{"compound": "Co2TeO6", "space_group": "P-31m", "method": "r2SCAN+U", "cell volume per atom [A^3/atom]": 11.6}
{"compound": "chalcopyrite ZnSiP2", "space_group": "I-42d", "method": "r2SCAN", "cell volume per atom [A^3/atom]": 18.9}
{"compound": "In₂AlN₃", "space_group": "Imm2", "method": "PBEsol", "cell volume per atom [A^3/atom]": 13.6}
{"compound": "La₂Rh₂Pb", "space_group": "P4/mbm", "method": "r2SCAN", "cell volume per atom [A^3/atom]": 23.7}
{"compound": "SbOBr", "space_group": "P4/nmm", "method": "vdW-DF3-opt2", "cell volume per atom [A^3/atom]": 19.9}
{"compound": "orthorhombic BaCl₂", "space_group": "Pnma", "method": "CHGNet 0.3.0 (machine-learned potential)", "cell volume per atom [A^3/atom]": 30.4, "observed": "volume 29.24 Å³/atom (diffraction)"}
{"compound": "Bi₂Si₃O₉", "space_group": "P6₃/m", "method": "r2SCAN", "cell volume per atom [A^3/atom]": 13.8}
{"compound": "RbOCN", "space_group": "Cmc2₁", "method": "r2SCAN", "cell volume per atom [A^3/atom]": 19.0}
{"compound": "Li₅Ir₂Ga₃", "space_group": "R-3m", "method": "r2SCAN", "cell volume per atom [A^3/atom]": 13.5}
{"compound": "delafossite CuRhO2", "space_group": "R-3m", "method": "MACE-MPA-0+D3(BJ) (machine-learned potential)", "cell volume per atom [A^3/atom]": 11.9, "observed": "volume 11.71 Å³/atom (diffraction)"}
{"compound": "HfNiSn half-Heusler", "system": "biaxially strained by +3.6% in the (001) plane", "method": "PET-OMAD-S (machine-learned potential)", "cell volume per atom [A^3/atom]": 19.4, "observed": "unstrained HfNiSn (F-43m): volume 18.77 Å³/atom (diffraction)"}
{"compound": "6H-SiC", "space_group": "P6₃mc", "system": "relaxed from P63mc polymorph 1", "method": "GFN1-xTB (tight binding)", "cell volume per atom [A^3/atom]": 11.3, "observed": "volume 10.36 Å³/atom (6-layer polytype, diffraction)"}
{"compound": "Cs₂BeTe₂", "space_group": "Ibam", "method": "r2SCAN+rVV10", "cell volume per atom [A^3/atom]": 39.1}
{"compound": "Ti₁₂In₂GaSn", "space_group": "P-6m2", "method": "r2SCAN", "cell volume per atom [A^3/atom]": 17.5}
{"compound": "Ag₂Au", "space_group": "R-3m", "method": "PBEsol", "cell volume per atom [A^3/atom]": 16.7}
{"compound": "ScPt₂", "space_group": "Fd-3m", "method": "PBEsol", "cell volume per atom [A^3/atom]": 17.1}
{"compound": "rock-salt ScSb", "space_group": "Fm-3m", "method": "PET-OMAD-S (machine-learned potential)", "cell volume per atom [A^3/atom]": 24.4, "observed": "volume 25.05 Å³/atom (diffraction)"}
{"compound": "Ca₃BiSb", "space_group": "R-3", "method": "r2SCAN", "cell volume per atom [A^3/atom]": 38.3}
{"compound": "Ba2CoPtO6", "space_group": "C2/m", "method": "r2SCAN+U", "cell volume per atom [A^3/atom]": 14.5}
{"compound": "w-AlN", "system": "biaxially strained by -0.5% in the (0001) plane", "method": "PBEsol", "cell volume per atom [A^3/atom]": 10.4, "observed": "unstrained AlN (P63mc): volume 10.43 Å³/atom (diffraction)"}
{"compound": "CrNiRh", "space_group": "Imm2", "method": "r2SCAN", "cell volume per atom [A^3/atom]": 12.4}
{"compound": "Ti₂Fe₃BiSb", "space_group": "Fd-3m", "method": "PBEsol", "cell volume per atom [A^3/atom]": 15.3}
{"compound": "WNi₂B₂", "space_group": "Cmmm", "method": "r2SCAN", "cell volume per atom [A^3/atom]": 9.4}
{"compound": "LuScPt2In", "space_group": "P4/mbm", "method": "r2SCAN", "cell volume per atom [A^3/atom]": 19.9}
{"compound": "diamond cubic Si", "space_group": "Fd-3m", "method": "PBEsol", "cell volume per atom [A^3/atom]": 20.0, "observed": "volume 20.02 Å³/atom (diffraction)"}
{"compound": "SnSi₅", "space_group": "I-4m2", "system": "biaxially strained by +3% in the (001) plane", "method": "PET-MAD-S 1.6 (machine-learned potential)", "cell volume per atom [A^3/atom]": 23.1}
{"compound": "SrPdN", "space_group": "P42/mmc", "method": "r2SCAN+rVV10", "cell volume per atom [A^3/atom]": 18.5}
{"compound": "rock-salt CsF", "space_group": "Fm-3m", "system": "at 4 GPa", "method": "PET-MAD-S 1.6+D3(BJ) (machine-learned potential)", "cell volume per atom [A^3/atom]": 23.8, "observed": "CsF (Fm-3m) at ambient pressure: volume 27.11 Å³/atom (diffraction)"}
{"compound": "Ca₂MgCd", "space_group": "P4/mmm", "method": "r2SCAN", "cell volume per atom [A^3/atom]": 29.4}
{"compound": "TaV₂Os", "space_group": "F-43m", "method": "r2SCAN", "cell volume per atom [A^3/atom]": 14.5}
{"compound": "BiPS₄", "space_group": "Cmcm", "method": "PBEsol", "cell volume per atom [A^3/atom]": 24.6, "observed": "BiPS4 (Ibca): volume 24.13 Å³/atom (diffraction)"}
{"compound": "AcRh₂", "space_group": "Fd-3m", "method": "PBEsol", "cell volume per atom [A^3/atom]": 19.2}